Task: estimate the GW (G0W0 from HSE06) result for Ca₂SF₂ (P3̄m1).
Answer: calculated VBM–CBM gap 6.04 eV

Q: What does HSEsol give for CaCoS₂O₈ (C2/m) (FM configuration)?
A: The net magnetization is 0.25 μB per atom.

Q: What does r2SCAN with HSE06 band edges give for oxygen-site nitrogen in vanadium oxide (V₂O₅) (Cc) (4a (0.33, 0.5, 0.32)) (remark: further charges may be stable)?
A: The trap level E_t − E_v (+3/+2) is 1.01 eV, the trap depth E_c − E_t (+3/+2) is 1.96 eV, the trap level E_t − E_v (+2/+1) is 1.79 eV, the trap depth E_c − E_t (+2/+1) is 1.19 eV, the trap level E_t − E_v (+1/−1) is 1.93 eV and the trap depth E_c − E_t (+1/−1) is 1.04 eV.

Q: What does r2SCAN+rVV10 give for thallium americium selenide (Tl₉AmSe₆) (I4/m)?
A: The minimum Am–Se interatomic distance is 2.89 Å and the minimum Tl–Se interatomic distance is 3.01 Å.

Task: estimate the HSE result for BaWF7 (P21/m).
Answer: largest absolute integrated magnetization in any W atomic sphere 0.46 Bohr magnetons

Task: estimate the r2SCAN with HSE06 band edges result for the InP(110)/IrO₂ interface (remark: this method failed a lab check: a barrier's change between two contacts on one III–V crystal; this method failed a lab check: a barrier's change between two nitrides or other such compounds on Si or Ge).
Answer: n-type SBH -0.32 eV and p-type SBH 1.66 eV

Q: What does r2SCAN+rVV10 with HSE06 band edges give for Bi₄Si₃O₁₂(110) with a TaN(101̄0) [P6̄m2] overlayer (remark: this method failed a lab check: a barrier's change between two metals on one substrate)?
A: The p-type SBH is 3.14 eV.

Task: estimate the r2SCAN+rVV10 with HSE06 band edges result for a chlorine self-interstitial in AlICl₆ (P2₁) (reservoirs: phases into which the host would decompose) (remark: From another starting structure this defect rearranged the whole cell, so a lower form exists, its energies are upper limits, and its levels may be wrong).
Answer: defect formation energy ΔH_D,q (q = +1, E_F = E_V) -0.02 eV, defect formation energy ΔH_D,q (q = 0, E_F = E_V) 1.22 eV and defect formation energy ΔH_D,q (q = -1, E_F = E_V) 2.72 eV

Q: What does r²SCAN give for Pb2Sb2O7 (Ima2)?
A: The F_vib(50 K) is 58 meV atom⁻¹, the F_vib(100 K) is 56 meV atom⁻¹, the F_vib(200 K) is 43 meV atom⁻¹, the F_vib(298 K) is 22 meV atom⁻¹, the F_vib(600 K) is -80 meV atom⁻¹ and the F_vib(1000 K) is -272 meV atom⁻¹.

Q: What does r2SCAN+rVV10 give for the PtCoO₂(011̄2)/SnO₂(100) interface, lattice match 4 (remark: this method failed a lab check: work of separation)?
A: The work per unit area to separate the interface into two free surfaces is 1.37 J m-2.

Task: estimate the r²SCAN result for niobium molybdenum silicide (NbMoSi) (P6̄2m).
Answer: color coordinate L* 81, CIE 1976 a* coordinate 0.00, b* 2 and metric chroma C*_ab 2

Q: What does r²SCAN give for niobium palladium silicide (NbPdSi) (Pnma)?
A: The DOS within ~0.4 eV of E_F is 0.528 states/eV per atom.

Q: What does r2SCAN+U give for CoAl4B2O10 (P21/c)?
A: The average Co vibrational frequency ω_av is 241 cm⁻¹, the average Al vibrational frequency ω_av is 423 cm⁻¹, the average B vibrational frequency ω_av is 837 cm⁻¹ and the average O vibrational frequency ω_av is 558 cm⁻¹.

Q: What does r²SCAN give for intermetallic Rh₂AuBi₂ (P4/mbm)?
A: The rhodium electric field gradient (V_zz) is -1.81 ×10²¹ V/m², the bismuth electric field gradient (V_zz) is 31.0 ×10²¹ V/m², the EFG asymmetry parameter η at the Bi site is 0.53, the Bi NQCC (absolute value) is 316 MHz and the Bi NQR frequency ν_NQR (highest line) is 51.5 MHz.

Task: estimate the r2SCAN+U result for yttrium bismuth chromium oxide (YBiCr₂O₆) (R3).
Answer: Cr-projected spin moment magnitude from a calculation with spin-orbit coupling 2.38 Bohr magnetons

Task: estimate the r2SCAN+rVV10 result for SrMnNiGe2 (C2).
Answer: DOS within ~0.4 eV of E_F 0.528 states/eV per atom, DOS spin polarization near E_F -4.96 %, highest spin magnetic moment among all atomic sites 3.930 Bohr magnetons and energy relative to the I4̄m2 ordering 22.38 meV atom⁻¹

Q: What does GGA-PBEsol give for tantalum cobalt boride (Ta₂Co₆B) (Fm3̄m)?
A: The calculated VBM–CBM gap is 0.00 eV.

Task: estimate the r²SCAN result for V5Mo (Cmmm).
Answer: plasma energy ħω_p 5.41 eV, root-mean-square Fermi velocity 3.42 ×10⁵ m/s, ρλ 6.25 ×10⁻¹⁶ Ω m², min. plasma freq. 4.44 eV, max. plasma freq. 6.36 eV and resistivity scaling figure of merit ρλ for the best axis 4.56 ×10⁻¹⁶ Ω m²

Q: What does RPBE give for BaCuTeF (P4/nmm)?
A: The calculated VBM–CBM gap is 1.09 eV.
Experimentally, it has a band gap of 2.3 eV (298 K, bulk sample).

Task: estimate the r2SCAN+SOC result for La₆BO₆N₃ (Cmcm) (remark: The undoped crystal's own electrons and holes change the coefficient by 10 μV/K or more up to 10¹⁸ per cm³ at 900 K, and the second set's often at heavier doping and lower temperature too. Those values hang on the gap, and on giving electrons and holes the same relaxation time. r2SCAN usually makes a gap too narrow. HSE06 gives these bands a gap of 2.02 eV).
Answer: thermopower S (undoped, a direction, 900 K) -325 uV/K, intrinsic Seebeck coefficient along the b axis at 900 K -780 uV/K and intrinsic S_cc(900 K) -848 uV/K

Task: estimate the r2SCAN+rVV10 result for Fm-3m BaF2(110) on Fm-3m TiN(100) (remark: this method missed its lab check).
Answer: film electronic permittivity (out-of-plane) 2.30

Q: What does r²SCAN give for intermetallic Nb₃Mn₈Ga (P3m1)?
A: The N(E_F) is 0.76 per eV per atom.

Q: What does r²SCAN give for Ba3Sc2F12 (P4/mbm)?
A: The scandium electric field gradient (V_zz) is -2.03 ×10²¹ V/m², the EFG asymmetry parameter η at the Sc site is 0.41, the Sc NQCC (absolute value) is 10.8 MHz and the Sc NQR frequency ν_NQR (highest line) is 2.28 MHz.

Task: estimate the HSE result for sodium silver oxide (NaAgO) (I4/mmm).
Answer: calculated minimum direct energy gap 2.64 eV

Task: estimate the r2SCAN shifted to the HSE06 gap+SOC result for LuBi₂O₄I (P4/mmm).
Answer: real part of the refractive index at 589 nm with the electric field perpendicular to c 2.82 and index of refraction for c-polarized light (589 nm) 2.62

Task: estimate the r2SCAN+rVV10 shifted to the HSE06 gap result for HgTc2O8 (P-3m1).
Answer: real part of the refractive index at 589 nm with the electric field perpendicular to c 2.28 and index of refraction for c-polarized light (589 nm) 2.22

Q: What does HSE03+SOC give for intermetallic Ti₂MoCu (P4/mmm)?
A: The calculated VBM–CBM gap is 0.00 eV.

Task: estimate the r2SCAN+U result for CuMnO2 (C2/m).
Answer: K_0 129 GPa
Experimentally, it has a bulk modulus of 116 GPa (monoclinic distorted delafossite, powder, synchrotron XRD in diamond anvil cell).

Task: estimate the r2SCAN+D3(BJ) result for O (C2/m).
Answer: cell parameter a 8.281 Å, density ρ 2.282 g/cm^3 and β (conventional cell) 115.0 degrees
Experiment gives O2 (solid, Pm-3n) a density of 1.3587 g/cm³ (54.361 K, solid at triple point).

Task: estimate the GGA-PBEsol result for the (010) surface of MnPdTe4 (C2/m) (8.0 Å film).
Answer: ⟨d_NN⟩ 2.605 Å, film thickness t from the outermost nuclear positions 6.071 Å and shortest interatomic distance d_min 2.558 Å

Q: What does r²SCAN give for barium europium palladium oxide (BaEu₂PdO₅) (P4/mbm)?
A: The minimum Pd–O interatomic distance is 1.99 Å, the minimum Eu–O interatomic distance is 2.27 Å and the minimum Ba–O interatomic distance is 2.95 Å.

Q: What does r²SCAN give for TiHS (P6̄m2)?
A: The average volume per atom is 10.7 Å³/atom.